Formula & Symmetry & System & Functional & Remark & Result & experimental value \\
\hline
Sr3Ag2Al4 & C2/m & - & r²SCAN & - & states at the Fermi level per eV per atom of its element (Sr 4d) 0.45; states at the Fermi level per eV per atom of its element (Ag 4d) 0.076; states at the Fermi level per eV per atom of its element (Al 3p) 0.62 & - \\
Nb6C2ON3 & Cm & -2.4% biaxial strain in the (001) plane & GGA-PBEsol & without LO-TO splitting & highest zone-center phonon frequency 762 cm-1 & - \\
CoMnP & Pnma, No. 62 & - & r²SCAN & - & ratio of the second-greatest to the greatest of the three principal plasma energies 0.97; share of sunlight that a flat surface absorbs 46 %; transmittance of daylight through a film 10 nm thick 21 %; plasmonic quality −ε1/ε2 at 633 nm 0.00; reflectance at 633 nm 51 %; contrast of the reflectance between polarisations at 633 nm 15 points & - \\
AgPt$_{4}$Y$_{2}$Ge$_{3}$ & P$\bar{4}$m2, No. 115 & - & r²SCAN & - & colour CIELAB (L*) 70; colour CIELAB (a*) 6; colour CIELAB (b*) 0.00; colour CIELAB (C*) 6 & - \\
Mn$_{2}$Tb$_{3}$C$_{6}$ & P6$_{3}$/m, No. 176 & - & r²SCAN & - & mean on site force constant (Tb) 156 N/m; mean on site force constant (Mn) 279 N/m; mean on site force constant (C) 336 N/m & - \\
NbSe2Br2 & C2/m & at 300 K & r²SCAN+rVV10 & - & lattice thermal conductivity 3.6 W/(m K); isotopically pure lattice thermal conductivity 3.6 W/(m K); lattice thermal conductivity in 100 nm grains 2.3 W/(m K); lattice thermal diffusivity 2.4 mm²/s; isochoric heat capacity 1.52 MJ/(m³ K); heat capacity weighted anharmonic linewidth percent of frequency 1.5 & - \\
In2PAs & I-42d & - & PET-OMAD-S (machine-learned potential) & without LO-TO splitting & highest zone-center phonon frequency 318 cm-1 & - \\
Ga2PAs & P3m1 & +0.5% biaxial strain in the (0001) plane & HSE & - & calculated band gap 1.6 eV & unstrained Ga2PAs (alloy, F-43m): band gap 2.0 eV (300 K) \\
ZrScY$_{2}$N$_{4}$ & P2/m, No. 10 & - & r²SCAN & - & bulk modulus 203 GPa & - \\
InAs(100) [F$\bar{4}$3m] deposited on ZnSnAs$_{2}$(100) [I$\bar{4}$2d], lattice match 3 & - & - & r²SCAN+rVV10 & - & shortest distance across 2.42 Å & - \\
Fm-3m HfN(100) on P63/mmc AuSn(10-11) & - & - & r²SCAN+rVV10 & - & work of separation 2.25 J/m²; shortest distance across 2.44 Å; contact potential -2.30 eV & - \\
Pt$_{3}$TiY$_{2}$Si$_{4}$ & P$\bar{4}$m2, No. 115 & - & r²SCAN & - & electrons per atom (filled shells, Y 4d) 2.1; band centre from the Fermi level (filled shells, Y 4d) -2.84 eV; electrons per atom (filled shells, Ti 3d) 2.9; band centre from the Fermi level (filled shells, Ti 3d) -1.76 eV; electrons per atom (filled shells, Pt 5d) 8.9; band centre from the Fermi level (filled shells, Pt 5d) -4.58 eV & - \\
Be4CdZn3S8 & P3m1 & - & PET-MAD-S 1.6 (machine-learned potential) & - & elastic constant C44 33.36 GPa; Poisson's ratio (Hill average) 0.285; longitudinal speed of sound in a polycrystal 6.139 km/s; transverse speed of sound in a polycrystal 3.367 km/s; elastic Debye temperature 429.6 K & - \\
CaHf3N4 & I4/mmm & (101) surface & r²SCAN+rVV10 & - & surface energy 2.1 J/m2 & - \\
SnY$_{2}$LaC & P4/mmm, No. 123 & - & r²SCAN & - & permittivity at 633 nm (ε1) 6.6; permittivity at 633 nm (ε2) 12 & - \\
HfCs$_{2}$Br$_{6}$ & R$\bar{3}$m, No. 166 & - & r²SCAN & - & lowest optical phonon at the zone centre (negative if imaginary) 31.45 cm⁻¹; mean electronic relative permittivity 3.139; long-wavelength refractive index (mean over directions) 1.772; birefringence (extraordinary less ordinary index) 0.000 & - \\
GaHgZnNaO$_{4}$ & I$\bar{4}$, No. 82 & - & MACE-MPA-0+D3(BJ) (machine-learned potential) & - & volume 14 Å³/atom & - \\
RuNb$_{8}$ & I4/mmm, No. 139 & (211) surface & r²SCAN & - & work function 4.0 eV & - \\
MnCuBr$_{3}$ & P2$_{1}$/m, No. 11 & - & r²SCAN+U+rVV10 shifted to the HSE06 gap & - & refractive index at long wavelengths 2.01; electronic permittivity 4.04; refractive index at 589 nm 2.07; birefringence at long wavelengths 0.036; birefringence at 589 nm 0.043; Abbe number 24 & - \\
NpTlLiBr$_{5}$ & C2/c, No. 15 & - & r²SCAN+U & - & mean Bader charge (Li) 0.90 e; mean Bader charge (Tl) 0.74 e; mean Bader charge (Np) 2.01 e; mean Bader charge (Br) -0.73 e & - \\
InCuTiZr & P4mm, No. 99 & - & MACE-MPA-0 (machine-learned potential) & - & lowest optical phonon at the zone centre (negative if imaginary) 95.21 cm⁻¹ & - \\
MgYO & Cmce, No. 64 & - & r²SCAN & - & interband ε2 (3 eV) 6.8; interband ε2 (5 eV) 1.8 & - \\
V3Co3Ga2 & R3m & double counting: fixed, bands: pbesol, kelvin: 600 & PBEsol+DMFT at 600 K with a fixed double counting, paramagnetic & - & paramagnet's gap by DMFT 0.0 eV; mass enhancement by DMFT 1.63; electronic heat capacity coefficient γ by DMFT, per formula unit 29.6 mJ/(mol K²); paramagnet's largest lasting local moment along one axis by DMFT 0.81 μB; largest instantaneous local moment along one axis by DMFT 2.02 μB & - \\
GaInBP$_{3}$ & Cm, No. 8 & $\mathrm{H_{i}}$[0] center, 36-atom cell, from the pure elements & MACE-MPA-0 (machine-learned potential) & - & formation energy 0.0 eV & - \\
InSb2S4F & C2/m & holes & r²SCAN + spin-orbit coupling & - & Seebeck coefficient at 300 K (doping 1e+18 per cm³) 593 μV/K; Seebeck coefficient at 300 K (doping 1e+19 per cm³) 395 μV/K; Seebeck coefficient at 300 K (doping 1e+20 per cm³) 202 μV/K; Seebeck coefficient at 300 K (doping 1e+21 per cm³) 44 μV/K & - \\
delafossite InCuO$_{2}$ & R$\bar{3}$m, No. 166 & -1.5% uniaxial strain along [1-100] & r²SCAN & - & lowest optical phonon at the zone centre (negative if imaginary) 122.2 cm⁻¹ & - \\
Cs2Zn2SnTe4 & C2/m & - & HSE & without LO-TO splitting & highest zone-center phonon frequency 193 cm-1 & - \\
TiC(100) [Fm$\bar{3}$m] deposited on AgSbF$_{6}$(100) [Ia$\bar{3}$] & - & - & r²SCAN+rVV10 & this method failed a lab check: work of separation & work of separation 0.86 J/m² & - \\
Ga$_{3}$Zn$_{4}$MgCa$_{2}$ & P$\bar{4}$m2, No. 115 & - & r²SCAN & - & elastic constant (C11) 98.7 GPa; elastic constant (C12) 30.8 GPa; elastic constant (C13) 45.4 GPa; elastic constant (C33) 97.0 GPa; elastic constant (C44) 34.6 GPa; elastic constant (C66) 33.4 GPa & - \\
Zn$_{2}$RhMn & I4/mmm, No. 139 & - & r²SCAN & - & mean interband ε2 from 800 to 2500 nm 13 & - \\
BaPd6Ge4 & P-6m2 & - & r²SCAN & - & permittivity at 633 nm (ε1) -0.81; permittivity at 633 nm (ε2) 14 & - \\
Sc2MgRh & P4/mmm & - & r²SCAN & - & formation energy -0.5 eV/atom & - \\